r2SCAN+rVV10 run on Cs3In2Cl9 (R-3c) finished: volume = 30 Å³/atom; vs measured: volume = 30.47 Å³/atom (diffraction)